Simulation summary

Q: What does r2SCAN give for Mn2Co4GaSi in R-3m?
A: The energy above the convex hull is 0.0 meV atom⁻¹, the crystal binding energy relative to isolated atoms is 4.47 eV atom⁻¹, the D(EF) is 0.40 per eV per atom, the bare Sommerfeld coefficient is 7.44 mJ/(mol K²) and the crystallographic density Dx is 8.27 g/cc.

Task: estimate the r2SCAN result for Mo3CrGa2C2 in P3m1.
Answer: energy above the convex hull 23 meV atom⁻¹, crystal binding energy relative to isolated atoms 5.30 eV atom⁻¹, D(EF) 0.40 per eV per atom, bare Sommerfeld coefficient 7.52 mJ/(mol K²) and crystallographic density Dx 8.08 g/cc

Task: estimate the r2SCAN result for tetragonal yttrium sulfofluoride (YSF).
Answer: vib. entropy (50 K) 3.6 J/(mol K), vib. entropy (100 K) 18.3 J/(mol K), vib. entropy (200 K) 51.3 J/(mol K), vib. entropy (298 K) 76.5 J/(mol K), vib. entropy (600 K) 125.7 J/(mol K) and vib. entropy (1000 K) 163.2 J/(mol K)

Q: What does r2SCAN+rVV10 give for amorphous Si-Mg-O (cation ratio Si:Mg = 66:34) (remark: a learned potential made the glass)?
A: The vibrational entropy at 300 K is 1.76 k_B per atom and the energy of zero-point motion is 96.1 meV atom⁻¹.

Q: What does r2SCAN give for Pd9SnSb2 in P4/mmm?
A: The energy above the convex hull is 48 meV atom⁻¹, the crystal binding energy relative to isolated atoms is 4.17 eV atom⁻¹, the D(EF) is 0.55 per eV per atom, the bare Sommerfeld coefficient is 15.5 mJ/(mol K²), the crystallographic density Dx is 11.29 g/cc and the formation enthalpy with spin-orbit coupling is -0.397 eV atom⁻¹.

Q: What does r2SCAN give for scandium trialuminide (ScAl3) in R-3m?
A: The mean coefficient of linear thermal expansion at room temperature is 11.76 10⁻⁶/K, the heat-capacity-weighted average of the mode Grüneisen parameters at room temperature is 1.542, the Cp at room temperature is 90.48 J/(mol K) and the absolute entropy at 298.15 K is 91.32 J/(mol K).
In experiments on ScAl3 (Pm-3m), the linear thermal expansion coefficient is 16 10⁻⁶/K (polycrystal, 298 to 1173 K, push-rod dilatometry).

Q: What does r2SCAN+rVV10 give for Ac4AuS7 in C2/m?
A: The energy above the convex hull is 62 meV atom⁻¹, the crystal binding energy relative to isolated atoms is 5.50 eV atom⁻¹, the D(EF) is 0.03 per eV per atom, the bare Sommerfeld coefficient is 1.0 mJ/(mol K²), the crystallographic density Dx is 6.80 g/cc and the formation enthalpy with spin-orbit coupling is -2.101 eV atom⁻¹.

Task: estimate the r2SCAN+rVV10, harmonic, at constant volume result for ScGe6Te2 in R-3m.
Answer: CV(298 K) from r2SCAN harmonic phonons 209.7 J/(mol K)

Q: What does r2SCAN give for EuIr4In2Ge4 in I-42m?
A: The vib. entropy (50 K) is 48 J/(mol K), the vib. entropy (100 K) is 150 J/(mol K), the vib. entropy (200 K) is 304 J/(mol K), the vib. entropy (298 K) is 405 J/(mol K), the vib. entropy (600 K) is 592 J/(mol K) and the vib. entropy (1000 K) is 730 J/(mol K).

Q: What does r2SCAN+rVV10 give for 1T'-molybdenum(IV) telluride (MoTe2)?
A: The energy above the convex hull is 15 meV atom⁻¹, the crystal binding energy relative to isolated atoms is 3.96 eV atom⁻¹, the D(EF) is 0.21 per eV per atom, the bare Sommerfeld coefficient is 1.50 mJ/(mol K²), the crystallographic density Dx is 7.46 g/cc and the formation enthalpy with spin-orbit coupling is -0.287 eV atom⁻¹.
Experiment gives it a density of 7.67 g/cm³ (β, monoclinic) and a formation enthalpy of -84 kJ/mol, or -0.2902 eV/atom (powder, 298.15 K, quoted from O'Hare and Hope). Experiment gives MoTe2 (P63/mmc) a cohesive energy of 4.05 eV per atom (heats of formation).

Task: estimate the PET-MAD, harmonic, at constant volume, on a structure that the potential relaxed and DFT didn't result for TaRh3Ge3 in Pnma.
Answer: lattice specific heat Cv at 298 K (harmonic phonons, ML potential) 165.2 J/(mol K)

Task: estimate the r2SCAN result for Ag6ZnF12 in R-3.
Answer: vib. entropy (50 K) 80 J/(mol K), vib. entropy (100 K) 222 J/(mol K), vib. entropy (200 K) 462 J/(mol K), vib. entropy (298 K) 629 J/(mol K), vib. entropy (600 K) 946 J/(mol K) and vib. entropy (1000 K) 1184 J/(mol K)

Task: estimate the PBEsol+DMFT result for PdAuNiSn2 in P3m1.
Answer: γ 5.670 mJ/(mol K²)

Q: What does r2SCAN give for Ta2NbFe8Al in P3m1?
A: The energy above the convex hull is 41 meV atom⁻¹, the crystal binding energy relative to isolated atoms is 5.36 eV atom⁻¹, the D(EF) is 0.67 per eV per atom, the bare Sommerfeld coefficient is 19.0 mJ/(mol K²), the crystallographic density Dx is 9.70 g/cc and the formation enthalpy with spin-orbit coupling is -0.093 eV atom⁻¹.

Q: What does r2SCAN give for UCo2Zn20 in Fd-3m?
A: The energy above the convex hull is 11 meV atom⁻¹, the crystal binding energy relative to isolated atoms is 2.03 eV atom⁻¹, the D(EF) is 0.33 per eV per atom, the bare Sommerfeld coefficient is 17.7 mJ/(mol K²), the crystallographic density Dx is 8.26 g/cc and the formation enthalpy with spin-orbit coupling is -0.099 eV atom⁻¹.
As measured, UCo2Zn20 (Fd-3m) has a Sommerfeld coefficient of 299 mJ/(mol K²) (single crystal, specific heat).

Q: What does r2SCAN give for iron-nickel-boron glass (46 at.% Fe, 39 at.% Ni and 15 at.% B) (remark: a learned potential made the glass; some cells are partly ordered)?
A: The vibrational entropy at 300 K is 3.25 k_B per atom and the energy of zero-point motion is 44.4 meV atom⁻¹.

Task: estimate the r2SCAN result for Y5Ni2Zn in I4/mcm.
Answer: energy above the convex hull 26 meV atom⁻¹, crystal binding energy relative to isolated atoms 4.19 eV atom⁻¹, D(EF) 0.94 per eV per atom, bare Sommerfeld coefficient 17.84 mJ/(mol K²) and crystallographic density Dx 5.49 g/cc

Task: estimate the r2SCAN result for V4Mo3 in R-3m.
Answer: energy above the convex hull 2 meV atom⁻¹, crystal binding energy relative to isolated atoms 5.20 eV atom⁻¹, D(EF) 0.82 per eV per atom, bare Sommerfeld coefficient 13.58 mJ/(mol K²) and crystallographic density Dx 8.24 g/cc

Task: estimate the r2SCAN result for thulium monosilicate (Tm2SiO5) in P2_1/c.
Answer: vib. entropy (50 K) 10.4 J/(mol K), vib. entropy (100 K) 39.2 J/(mol K), vib. entropy (200 K) 99.2 J/(mol K), vib. entropy (298 K) 150.4 J/(mol K), vib. entropy (600 K) 264.8 J/(mol K) and vib. entropy (1000 K) 360.0 J/(mol K)

Task: estimate the r2SCAN result for Ho3Ru2Ge3 in Cmcm.
Answer: energy above the convex hull 12 meV atom⁻¹, D(EF) 0.37 per eV per atom, bare Sommerfeld coefficient 7.04 mJ/(mol K²) and crystallographic density Dx 9.65 g/cc

Q: What does r2SCAN+rVV10 give for amorphous AsTe9 (remark: a learned potential made the glass)?
A: The vibrational entropy at 300 K is 6.18 k_B per atom and the energy of zero-point motion is 16.7 meV atom⁻¹.

Q: What does r2SCAN give for Hf2Pt9Sn in P4/mmm?
A: The energy above the convex hull is 0.0 meV atom⁻¹, the crystal binding energy relative to isolated atoms is 6.50 eV atom⁻¹, the D(EF) is 0.19 per eV per atom, the bare Sommerfeld coefficient is 5.3 mJ/(mol K²), the crystallographic density Dx is 19.1 g/cc and the formation enthalpy with spin-orbit coupling is -0.876 eV atom⁻¹.

Task: estimate the r2SCAN result for Sr5Pd2Ag in I4/mcm.
Answer: energy above the convex hull 5 meV atom⁻¹, crystal binding energy relative to isolated atoms 2.92 eV atom⁻¹, D(EF) 0.70 per eV per atom, bare Sommerfeld coefficient 13.28 mJ/(mol K²) and crystallographic density Dx 4.76 g/cc

Q: What does r2SCAN give for TiCu2P in I4_1/amd?
A: The energy above the convex hull is 27 meV atom⁻¹, the crystal binding energy relative to isolated atoms is 4.60 eV atom⁻¹, the D(EF) is 0.50 per eV per atom, the bare Sommerfeld coefficient is 4.68 mJ/(mol K²) and the crystallographic density Dx is 6.73 g/cc.